DFT results

LDA run on wurtzite AlN finished: entropy at 298.15 K = 20.30 J/(mol K) [measured: standard entropy 20.2 J/(mol K) (298.15 K, evaluated compilation)]
PET-OMAD-S (machine-learned potential) run on ordered Ga0.5Al0.5Sb (#160) finished: entropy at 298.15 K = 71.52 J/(mol K)
PET-OMAD-S (machine-learned potential) run on GaBP2 (#115) finished: entropy at 298.15 K = 75.08 J/(mol K)
PET-OMAD-S (machine-learned potential) run on YScAlN3 (P3m1) finished: entropy at 298.15 K = 100.68 J/(mol K)
PBEsol run on AlB2-type VB2 (P6/mmm) finished: entropy at 298.15 K = 30.66 J/(mol K) [measured: standard entropy 30.12 J/(mol K) (298.15 K)]
PBEsol run on Au2BiSn (#187) finished: entropy at 298.15 K = 207.72 J/(mol K)
PBEsol run on Ga2InP3 (#156) finished: entropy at 298.15 K = 171.60 J/(mol K)
PBEsol run on wurtzite GaN (#186) finished: entropy at 298.15 K = 32.96 J/(mol K) [measured: standard entropy 36.4 J/(mol K) (at 298 K, by low-temperature heat-capacity calorimetry)]
PBEsol run on ordered GaP0.5Sb0.5 (#156) finished: entropy at 298.15 K = 66.02 J/(mol K)
PET-OMAD-S (machine-learned potential) run on Mg3Sb2 (#164) finished: entropy at 298.15 K = 185.80 J/(mol K) [measured: standard entropy 136.7 J/(mol K) (298 K)]
PET-OMAD-S (machine-learned potential) run on hexagonal diamond Sn (P63/mmc) finished: entropy at 298.15 K = 45.90 J/(mol K) [measured: Sn (I41/amd): standard entropy 51.55 J/(mol K) (298 K)]
PET-OMAD-S (machine-learned potential) run on RbLuS2 (#166) finished: entropy at 298.15 K = 153.32 J/(mol K)
PET-OMAD-S (machine-learned potential) run on rutile-type SiO2, pressure: 16 GPa finished: entropy at 298.15 K = 23.325 J/(mol K) [measured: SiO2 (stishovite, P42/mnm) at ambient pressure: standard entropy 6.13 cal/(mol K) (298 K)]
PBEsol run on alpha-ThSi2-type SrSi2 finished: entropy at 298.15 K = 88.71 J/(mol K)
PET-OMAD-S (machine-learned potential) run on wurtzite CdSe (#186) finished: entropy at 298.15 K = 87.00 J/(mol K) [measured: standard entropy 83.3 J/(mol K) (hexagonal, 298 K)]
PET-OMAD-S (machine-learned potential) run on delafossite YCuO2 (#166) finished: entropy at 298.15 K = 93.52 J/(mol K)
PBEsol run on SrMg2Sb2 (#164) finished: entropy at 298.15 K = 188.25 J/(mol K)
PBEsol run on Ga3P2As (#156) finished: entropy at 298.15 K = 171.48 J/(mol K)
PET-OMAD-S (machine-learned potential) run on layered α-LiAlO2 finished: entropy at 298.15 K = 48.40 J/(mol K) [measured: LiAlO2 (phase not stated): standard entropy 53.3 J/(mol K) (298 K)]
PBEsol run on AlB2-type TiB2 (P6/mmm) finished: entropy at 298.15 K = 27.294 J/(mol K) [measured: standard entropy 6.808 cal/(mol K) (298 K)]
PET-OMAD-S (machine-learned potential) run on LuAg2 (I4/mmm) finished: entropy at 298.15 K = 134.70 J/(mol K)
PET-OMAD-S (machine-learned potential) run on Al2PN (#160) finished: entropy at 298.15 K = 66.88 J/(mol K)
PBEsol run on HfSiO (#129) finished: entropy at 298.15 K = 69.87 J/(mol K)
PBEsol run on γ''-NbNi3 finished: entropy at 298.15 K = 114.44 J/(mol K)